DFT results

Formula, Symmetry, Case, Functional, Remark, Result, experiment
(010)-oriented strontium orthogermanate surface, "P21/c, #14", "terminated by half a layer of Sr, with O beneath", DFT (r2SCAN), -, surface energy γ 0.89 J m-2, -
(100)-oriented WTa2ZrC4 surface, "I-4m2, #119", 6.7-Å-thick slab, DFT (r2SCAN), -, N(E) within ~0.2 eV of EF 0.335 states/eV per atom, -
Tm3AuO6, P-1, -, DFT (r2SCAN), -, average partial charge on thulium by Bader partitioning 2.20 e; average partial charge on gold by Bader partitioning 1.13 e; average partial charge on oxygen by Bader partitioning -1.29 e, -
Pt4MgBa2Sb3, "P-4m2, #115", 121Sb Mössbauer resonance, DFT (r2SCAN), -, site-averaged isomer shift δIS (rel. to InSb) 1.33 mm/s, -
PtFeBa2O6, "Fm-3m, #225", -, r2SCAN+U, -, unscreened free-electron (Drude) plasma energy 1.91 eV; first (lowest) plasmon energy 0.80 eV; photon-energy span of the clear window above the plasmon 0.46 eV; solar absorptance at zero transmittance 76 %; visible light transmittance of a 10 nm film 62 %; interband ε2 averaged over 800–2500 nm 0.99, -
elpasolite FeNaRb2F6, -, -, r2SCAN+U, -, average volume per atom 15.1 A^3/atom, "volume = 15.15 Å³/atom (293 K, diffraction)"
In2AlCu3Y3, "Amm2, #38", -, DFT (r2SCAN), -, computed band gap 0.00 eV, -
CuMnHf4, "P4/mmm, #123", -, PBEsol+DMFT, -, largest local d moment surviving at long times in the paramagnet 0.857 μB; instantaneous d-shell moment (maximum over sites) 1.986 μB; quasiparticle mass renormalisation 1.408, -
AgNaGeS3, "Cc, #9", -, DFT (r2SCAN), -, crystallographic density Dx 3.48 g/cm3; energy above the lowest-energy combination of other phases 28 meV atom⁻¹; cohesive energy per atom 3.41 eV atom⁻¹, -
VTaK2O6, "P4mm, #99", -, r2SCAN shifted to the HSE06 gap, -, long-wavelength limit of the optical refractive index n∞ 2.27; ε∞ 5.13; refractive index at a wavelength of 589 nm 2.42; birefringence Δn at long wavelengths 0.221; birefringence Δn at 589 nm 0.344; direct absorption onset at α = 1 μm⁻¹ 2.96 eV, -
Pm-3m YPt3(100) on Pnma MgB4(101), -, -, r2SCAN+rVV10 with HSE06 band edges, this method failed a lab check: a barrier's change between two metals on one substrate, n-SBH 0.931 eV; p-SBH -0.257 eV, -
marcasite FeTe2, Pnnm, I on Te's site, r2SCAN with HSE06 band edges, further charges may be stable, ε(0/+1) − Ev 1.08 eV; Ec − ε(0/+1) 0.01 eV, -